Simulation summary

r2SCAN run on Sr2Bi4Ti5O18 (P1) finished: electrons per atom (filled shells, O 2p) = 5.0, band centre from the valence band top (filled shells, O 2p) = -2.38 eV
r²SCAN+rVV10 run on BeHgS₂ (R3m), neutral native Hg interstitial (Hgᵢ), 28 atoms per supercell, pure elements as reference finished: defect formation energy = 2.67 eV
r2SCAN run on kesterite Cu₂ZnSiS₄ finished: volume = 17.9 Å³ per atom [experiment: Cu2ZnSiS4 (Pmn21): volume = 18.26 Å³/atom (296 K, diffraction)]
r2SCAN run on LaRuIrSi₂ (I4̄m2), 193Ir Mössbauer spectroscopy finished: isomer shift against Ir metal (Ir) = 0.14 mm/s
HSE06 with spin–orbit coupling run on C₄H₁₄O₆P₂Sn (P2₁/c), holes in the valence band (remark: The holes are so heavy that they may hop rather than move in bands, which the calculation assumes) finished: highest power factor over relaxation time (300 K) = 6.8 ×10¹⁰ W/(m K² s), highest power factor over relaxation time (600 K) = 7.7 ×10¹⁰ W/(m K² s), highest power factor over relaxation time (900 K) = 7.1 ×10¹⁰ W/(m K² s)
PBEsol run on PdAu₂Zn (P4mm) finished: resistivity times mean free path, ρλ (mean over directions) = 10.49 10⁻¹⁶ Ω m², resistivity times mean free path, ρλ (in the basal plane) = 11.16 10⁻¹⁶ Ω m², resistivity times mean free path, ρλ (along c) = 9.375 10⁻¹⁶ Ω m², Poisson's ratio (Hill average) = 0.405, longitudinal speed of sound in a polycrystal = 3.738 km/s, transverse speed of sound in a polycrystal = 1.494 km/s
r²SCAN+rVV10 run on Hf2SeS3 (P-3m1), at 300 K finished: median speed (heat carriers along the best direction) = 2.4 km/s, median lifetime (heat carriers along the best direction) = 33 ps
r2SCAN run on Ti6IrPd (I4/mmm) finished: absorption of a small sphere in water (400 to 700 nm) = 14 μm²/μm³, absorption of a small sphere in water (700 to 1350 nm) = 4.2 μm²/μm³